Calculated properties

Q: What does r2SCAN+rVV10 give for BaMgZnBi2 (P3m1)?
A: The 450 nm reflectance is 47 %, the 550 nm reflectance is 43 %, the 633 nm reflectance is 44 % and the 650 nm reflectance is 44 %.

Q: What does r2SCAN with hybrid band edges give for La₀.₈Ti₀.₂O₁.₆ in contact with GaN (remark: a learned potential made the glass; this method failed a lab check: barrier for electrons)?
A: The electron injection barrier is 1.83 eV.

Task: estimate the r2SCAN+rVV10 result for Ba2RuZnN (P4/mmm).
Answer: Ba-5d N(EF) per eV per Ba atom 0.60, Ru-4d N(EF) per eV per Ru atom 0.60, Zn-3d N(EF) per eV per Zn atom 0.005 and N-2p N(EF) per eV per N atom 0.16

Task: estimate the r2SCAN+rVV10 result for Hg2SiO4 (Fddd).
Answer: average Hg Bader charge 1.12 e, average Si Bader charge 3.30 e and average O Bader charge -1.39 e

Q: What does r²SCAN give for RuIrCo₆ (Pmm2, orthorhombic) (remark: doubtful: it includes the strain energy of another functional's geometry)?
A: The enthalpy of formation is 0.11 eV/atom.

Task: estimate the GW (G0W0 from r2SCAN) result for 1T-HfSe₂.
Answer: calculated Eg^dir 2.52 eV, QP weight at the VBM 0.77, CBM quasiparticle weight Z 0.77, calculated energy gap including spin-orbit interaction 1.32 eV and calculated smallest same-k valence-to-conduction gap with SOC 2.28 eV
Experiment gives HfSe2 (P-3m1) a smallest direct gap of 2.02 eV (1T, reflectivity) and a band gap of 1.1 eV.

Task: estimate the r²SCAN result for PmAg₂PuO₆ (R3̄, rhombohedral) (remark: 4f levels left out).
Answer: E_hull 101 meV per atom, mass per unit volume 8.07 g/cm3 and net magnetic moment excluding 4f moments 0.00 μB per formula unit

Q: What does r2SCAN+U give for BaGdFe2O5 (Pmma) (at 300 K)?
A: The frequency below which phonons contribute 50% of κL is 54 1/cm and the frequency below which phonons contribute 90% of κL is 264 1/cm.

Task: estimate the r²SCAN result for Na5AgSi2S7 (C2/c).
Answer: 4d orbital population per Ag atom (occupied states) 9.9, occupied Ag 4d band centre relative to the VBM -2.83 eV, 3p orbital population per Si atom (occupied states) 2.2, 3p orbital population per S atom (occupied states) 4.9 and occupied S 3p band centre relative to the VBM -2.35 eV

Q: What does PBE+U give for monoclinic WO2 (P21/c)?
A: The spin magnetic moment μS on the tungsten atom is 1.04 μ_B.

Q: What does r²SCAN give for Al and Zr on each other's sites in Zr2Al4C5 (R-3m) (charge: 0)?
A: The total energy change on exchanging the positions of two nearby atoms is 3.06 eV.

Task: estimate the r²SCAN result for Ag₅Cr₂F₁₂ (C2/m, monoclinic).
Answer: maximum local moment m_max 2.36 μ_B, net magnetization 0.00 T and magnetic energy difference ΔE = E_other − EFM (lowest-energy other order) -5 meV per magnetic atom

Q: What does r²SCAN give for Li3MnAmN3 (R-3)?
A: The average volume per atom is 11.1 A^3/atom.

Task: estimate the MACE-MPA-0 (machine-learned potential) result for Y₆Sb₅Se (C2/m, monoclinic).
Answer: Hill-averaged shear modulus GH 36.74 GPa, aggregate Young's modulus Y (VRH) 91.27 GPa, Poisson's ratio (Voigt–Reuss–Hill average) 0.242, longitudinal wave velocity of the polycrystalline aggregate 4.317 km/s, shear sound speed (polycrystalline) 2.519 km/s and Debye temperature from elastic constants 270.2 K

Q: What does r2SCAN+rVV10 give for TeSe₅ (C2, monoclinic)?
A: The vibrational free energy at 50 K is 21 meV per atom, the vibrational free energy at 100 K is 14 meV per atom, the vibrational free energy at 200 K is -13 meV per atom, the vibrational free energy at 298 K is -52 meV per atom, the vibrational free energy at 600 K is -215 meV per atom and the vibrational free energy at 1000 K is -492 meV per atom.

Q: What does r2SCAN+rVV10 give for NpSeI (Pmmn, orthorhombic)?
A: The cohesive energy Ec is 4.65 eV/atom, the mass per unit volume is 6.51 g/cm3 and the formation energy with SOC is -1.547 eV/atom.